| formula | space group | case | functional | result | observed |
|---|---|---|---|---|---|
| Bi12O6GeS11 | Cmm2, No. 35 | - | DFT (r2SCAN) | highest spin moment of any atom 0.674 Bohr magnetons | - |
| CrPt3 | P63/mmc | spins parallel | DFT (LDA) | highest spin moment of any atom 2.164 Bohr magnetons | CrPt3 (Pm-3m): ordered moment 2.88 μB (for Cr, polarized neutron diffraction) |
| CsOsF6 | R-3m, No. 166 | uniaxially strained by +1% along [1-100] | TPSS | highest spin moment of any atom 1.408 Bohr magnetons | - |
| Ni2SiO4 | Fd-3m | +0.8% biaxial strain in the (110) plane | hybrid DFT (HSE06) | highest spin moment of any atom 1.744 Bohr magnetons; strain energy 1.458 meV atom⁻¹; mean in-plane stress (negative in compression) 3.118 GPa | unstrained Ni2SiO4 (Pnma): ordered moment 2.03 μB (for Ni, 2 K, neutron powder diffraction) |